{"formula": "CdCl2-type Cl₂Ni", "xc": "r2SCAN+D4", "μ_spin(Ni) [μ_B]": 1.59, "measured": "ordered moment = 2.11 μB (for Ni)"}
{"formula": "trigonal ordered Hf₀.₅Ti₀.₅N", "sg": "P-3m1, trigonal", "xc": "DFT (r2SCAN)", "density [g/cm³]": 9.966, "mean distance to the closest neighbouring atom [Å]": 2.189, "lattice parameter along the a axis [Å]": 3.046, "cell length c [Å]": 10.55, "⟨d⟩ from the Ti site to its 6 NNs [Å]": 2.168}
{"formula": "tetragonal ordered Cs₀.₅Rb₀.₅HgBi", "sg": "P4mm, tetragonal", "xc": "HISS+SOC", "electronic density of states near the Fermi level (within about 0.2 eV) [states/eV per atom]": 0.156}
{"formula": "anatase TiO2", "sg": "I41/amd", "case": "Y on Ti's site next to Y on Ti's site", "xc": "DFT (r2SCAN)", "remark": "the host may rearrange around Y_Ti–Y_Ti(+1); the host may rearrange around Y_Ti(+1)", "pairing energy for (Y(Ti)-Y(Ti))[+] from Y(Ti)[0] + Y(Ti)[+] (> 0 is attractive) [eV]": -0.03}